crystal & space group & system & theory & remark & result & expt. \\
\hline
CdZn3Se2Te2 & R3m & +2.25% uniaxial strain along [11-20] & r²SCAN+D3(BJ) & - & volume 26.9 Å³/atom & - \\
CaCoP$_{2}$O$_{7}$ & P$\bar{1}$, No. 2 & - & r²SCAN+U & - & elastic stiffness C45 12.3 GPa; elastic stiffness C46 -2.3 GPa; elastic stiffness C56 2.6 GPa & - \\
CdInGaSe$_{2}$Te$_{2}$ & C2, No. 5 & - & SOGGA11 & doubtful & m$_{e}$* 0.27 m0 & - \\
C$_{30}$H$_{38}$N$_{4}$O$_{6}$S$_{2}$ & P$\bar{1}$, No. 2 & - & r²SCAN+rVV10 & - & ΔE$_{f}$ -0.23 eV atom⁻¹ & - \\
Ga2AlInO4 & R-3m & 1 + 1 superlattice & SevenNet-l3i5 (machine-learned potential) & - & G$_{VRH}$ 55.55 GPa; VRH Young's modulus 123.8 GPa; elastic modulus C$_{11}$ 136.0 GPa; elastic modulus C$_{12}$ 44.09 GPa; elastic modulus C$_{13}$ -21.58 GPa; elastic modulus C$_{33}$ 208.4 GPa & - \\
RuSbP & Pmn2$_{1}$, No. 31 & electron carriers & HSE06 + spin-orbit coupling & - & thermopower S with 1e+18 carriers/cm³ at room temperature -479 μV K⁻¹; thermopower S with 1e+19 carriers/cm³ at room temperature -288 μV K⁻¹; thermopower S with 1e+20 carriers/cm³ at room temperature -134 μV K⁻¹; thermopower S with 1e+21 carriers/cm³ at room temperature -39 μV K⁻¹ & - \\
CuP2 & P21/c & - & DFT-r2SCAN & - & optical dielectric constant calculated with r2SCAN 14.49 & CuP2 (monoclinic, P21/c): electronic permittivity 10.5 (film, 300 K, spectroscopic ellipsometry) \\
WRu$_{2}$Zn & Fm$\bar{3}$m, No. 225 & - & DFT-PBEsol & - & ΔE$_{f}$ -0.11 eV atom⁻¹ & - \\
CsLuHgTe$_{3}$ & Cmcm, No. 63 & - & r²SCAN+rVV10 & - & mean Bader charge on cesium atoms 0.78 e; mean Bader charge on lutetium atoms 1.84 e; mean Bader charge on mercury atoms 0.02 e; mean Bader charge on tellurium atoms -0.88 e & - \\
Sr$_{3}$CdIrO$_{6}$ & R$\bar{3}$c, No. 167 & - & r²SCAN shifted to the HSE06 gap & - & absorption threshold for vertical transitions at α = 10 μm⁻¹ 1.48 eV; ideal solar cell efficiency for a 0.5 μm thick absorber with direct absorption only 19.6 % & - \\
Ba2SmCu3O6 & P4/mmm & - & r²SCAN+U & 4f levels left out & E$_{hull}$ 0.0 meV/atom; D$_{calc}$ 6.60 g/cm³; net magnetisation without the 4f contribution 0.00 μB per formula unit & - \\
pseudowollastonite-type BaGeO$_{3}$ & - & - & DFT-r2SCAN & - & modulus of rigidity 30 GPa; Young's modulus (Y) 78 GPa & - \\
CsRbAg$_{2}$PdTe$_{3}$ & P2$_{1}$/m, No. 11 & - & DFT-r2SCAN & - & D$_{calc}$ 5.97 g/cm³; decomposition energy (negative if stable) 90 meV/atom; cohesive energy of the solid 2.87 eV atom⁻¹; total DOS at the Fermi energy 0.33 per eV per atom & - \\
BaSr$_{2}$Ta$_{2}$Si$_{2}$N$_{8}$ & Pca2$_{1}$, No. 29 & - & DFT-r2SCAN & - & B$_{0}$ 93 GPa & - \\
Li$_{2}$Ca$_{2}$P$_{6}$O$_{18}$·8H$_{2}$O & P$\bar{1}$, No. 2 & - & DFT-r2SCAN & - & m$_{e}$* 0.55 m0 & - \\
Bi3TaO7 & P-1 & Ta on Bi's site, site 2i at 0.49 0.01 0.76, in the growth that favours it most & r²SCAN with HSE06 band edges & - & charge-state +2 formation energy (E$_{F}$ at the VB maximum) -3.14 eV & - \\
cubic triiron silicide (100) grown on orthorhombic PdP$_{2}$O$_{6}$ (210) & - & - & r²SCAN+rVV10 & - & shortest nearest-neighbour distance across the interface 1.95 Å; interface dipole (ID) -3.71 eV & - \\
2H-MoTe2 & P63/mmc & I on Te's site, in the growth that favours it most & r²SCAN+rVV10 with HSE06 band edges & - & charge-state +1 formation energy (E$_{F}$ at the VB maximum) 0.94 eV; charge-state 0 formation energy (E$_{F}$ at the VB maximum) 1.90 eV; charge-state -1 formation energy (E$_{F}$ at the VB maximum) 3.48 eV & - \\
CrMn$_{2}$I$_{6}$ & C2/m, No. 12 & - & HSE03 & - & magnetization M 1.56 μB per atom & - \\
Mg$_{2}$MnNi$_{3}$ & P6$_{3}$/mmc, No. 194 & - & DFT-r2SCAN & - & optical reflectivity R at 450 nm 53 %; optical reflectivity R at 550 nm 57 %; optical reflectivity R at 633 nm 63 %; optical reflectivity R at 650 nm 63 % & - \\
La$_{5}$RuTe$_{2}$ & Pbam, No. 55 & - & r²SCAN+rVV10 & - & interband contribution to ε$_{2}$ at 3 eV 9.7; interband contribution to ε$_{2}$ at 5 eV 9.2 & - \\
Sc$_{3}$In$_{2}$Al$_{2}$N$_{7}$ & R$\bar{3}$m, No. 166 & ε$_{biax}$ = +2% in the (0001) plane, all other strains zero & DFT-r2SCAN & - & minimum optical phonon frequency ω$_{min}$ at the Γ point (imaginary modes negative) 71.42 1/cm & - \\
NiRuGaAl & Pmmm, No. 47 & - & DFT-r2SCAN & - & modulus of rigidity 110 GPa; Young's modulus (Y) 280 GPa; Poisson's ratio (μ) 0.27; D$_{calc}$ 8.44 g/cm³; incompressibility K 204 GPa; universal anisotropy index A^U 0.20 & - \\
MgZnO$_{2}$ & Pmc2$_{1}$, No. 26 & - & DFT-r2SCAN & - & optical dielectric constant calculated with r2SCAN 3.39 & - \\
HfZrO4 & Pc & Al on Zr's site next to Sr on Hf's site, an ordered alloy & DFT-HSE06 & - & metastable charge-state transition level (2-/3-) referenced to the VBM 1.50 eV; metastable charge-state transition level (2-/3-) under the CBM 4.08 eV & - \\
Y$_{4}$Co$_{7}$Si$_{6}$ & Im$\bar{3}$m, No. 229 & - & DFT-r2SCAN & - & mean Bader charge on yttrium atoms 1.68 e; mean Bader charge on cobalt atoms -0.55 e; mean Bader charge on silicon atoms -0.48 e & - \\
ordered Cd0.25Zn0.75Se0.25Te0.25S0.5 & Amm2, No. 38 & - & DFT-HSE06 & - & ΔE$_{f}$ -0.79 eV atom⁻¹ & - \\
Y$_{2}$Ni$_{3}$PtGe$_{4}$ & P$\bar{4}$m2, No. 115 & - & DFT-r2SCAN & - & avg. Bader vol. (Y) 15.0 Å3; avg. Bader vol. (Ni) 14.3 Å3; avg. Bader vol. (Pt) 21.9 Å3; avg. Bader vol. (Ge) 17.0 Å3 & - \\
delafossite CuAlO$_{2}$ & R$\bar{3}$m, No. 166 & - & DFT-r2SCAN & - & mean linear thermal expansion coefficient at room temperature within the full quasi-harmonic approximation (r2SCAN) 6.6 ppm/K; r²SCAN fraction of the positive part of CTE(300 K) compensated by modes with γ$_{i}$ < 0 0.00 %; phonon thermal conductivity divided by linear expansion coefficient at room temperature from r2SCAN 9.77 MW/m & linear thermal expansion coefficient 4.1 10⁻⁶/K (delafossite, along c) \\
PrCuSn$_{2}$ & Cmcm, No. 63 & - & DFT-r2SCAN & - & Pr-5d N(E$_{F}$) per eV per Pr atom 0.33; Cu-3d N(E$_{F}$) per eV per Cu atom 0.037; Sn-5s N(E$_{F}$) per eV per Sn atom 0.043; Sn-5p N(E$_{F}$) per eV per Sn atom 0.12 & - \\
Cd$_{3}$Pt$_{4}$Zn & I4/mmm, No. 139 & - & PET-OMAD-S (machine-learned potential) & - & volume 16.0 Å³/atom & - \\
SnCu$_{3}$O$_{4}$ & Pc, No. 7 & - & MACE-MPA-0 (machine-learned potential) & doubtful: it relaxed to a cell whose proportions differ from the given one's by over 8% & B$_{0}$ 67 GPa & - \\